r2SCAN+rVV10 predicts that Ca2Pb4Se3Br6 (space group No. 164) has a net magnetic moment μ of 0.00 μB/atom.
DFT (r2SCAN) predicts that CaBeO2 (space group Pna21) has a calculated direct band gap of 5.03 eV.
rev-vdW-DF2 predicts that a nanosheet of CdI2-type GeI2 (space group No. 164) (2-layer stack) has a cleavage energy of 0.22 J m-2.
Measurements on unstrained NiAs (P63/mmc) find a volume of 14.07 Å³/atom (diffraction). optB88-vdW gives nickeline (NiAs) (space group No. 194) (-0.75% [0001] uniaxial strain) a volume per atom of 14.8 Å³/atom.
hybrid DFT (HSE06) gives PdNb2O6 (space group Immm) a calculated band gap of 1.71 eV.
DFT-PBEsol predicts that LuNbO4 (space group No. 141) has a density of 6.599 g/cm3, a mean NN distance of 1.903 Å, a cell length a of 7.135 Å, a lattice constant c of 6.561 Å and an average distance from the Nb site to its 4 nearest neighbors of 1.840 Å.
r2SCANh gives Cs4BiO3I (space group No. 156) a net magnetic moment μ of 0.00 μB/atom.
DFT (r2SCAN) predicts that BaH(BH4) (space group No. 160) has a density of 2.98 g/cm3 and a cohesive energy per atom of 3.33 eV/atom.